Sr2MgPd4As3 (space group P-4m2, tetragonal); DFT-r2SCAN; unscreened plasma energy of free electrons: 3.73 eV; least unscreened plasma energy over polarisations: 3.15 eV; lowest plasmon: 13.14 eV; plasmonic quality −ε1/ε2 at 633 nm: 0.41; sunlight absorbed by an opaque piece: 46 %; daylight through a 10 nm film: 47 %
Cs2KGdF6 (space group I4/m, tetragonal); DFT-HSE06; calculated band gap: 8.33 eV
C8H11NO3S2 (space group P-1, triclinic); r2SCAN+rVV10; electron density of states mass: 6.6 m_e; effective density of conduction states at 300 K: 4.3e+20 per cm³; distance to the next conduction band: 0.02 eV; hole mass: 3.2 m_e; hole density of states mass: 5.2 m_e; effective density of valence states at 300 K: 3e+20 per cm³
Y2NiPt3Ga2 (space group P3m1, trigonal); DFT-r2SCAN; states at the Fermi level: 0.49 per eV per atom
DyCu3S3 (space group R-3, rhombohedral); DFT-r2SCAN; volume: 17.4 Å³ per atom
CuZn5Ga (space group C2/c); DFT-r2SCAN; states at the Fermi level per eV per atom of its element (Cu 3d): 0.051; states at the Fermi level per eV per atom of its element (Zn 3d): 0.006; states at the Fermi level per eV per atom of its element (Ga 4s): 0.063; states at the Fermi level per eV per atom of its element (Ga 4p): 0.30
Bi4Ru2O11 (001) (space group P-1, triclinic), terminated by half a plane of O, with O beneath; DFT-r2SCAN; tensile surface stress averaged over directions: -0.3 N/m
MnPdCu2 (space group P4/mmm, tetragonal); DFT-r2SCAN; site moments (Mn): 4.11 μB; site moments (Pd): 0.24 μB; site moments (Cu): 0.12 μB
selane (space group Pbcm, orthorhombic); r2SCAN+rVV10; electron mass (along b): 0.29 m_e; electron mass (along a): 0.43 m_e; electron mass (along c): 0.63 m_e
Li4Mg3ZnAs4 (space group P-43m); DFT-PBEsol; formation energy: -0.67 eV per atom
C30H16CuN6O2 (space group P-1, triclinic); r2SCAN+rVV10; energy above hull: 295 meV/atom; cohesive energy: 5.53 eV/atom; density: 1.67 g/cm³
CeCo3B2 (space group P6/mmm, hexagonal); DFT-r2SCAN; volume: 11.0 Å³ per atom; vs experimental value: volume 11.23 Å³/atom (diffraction)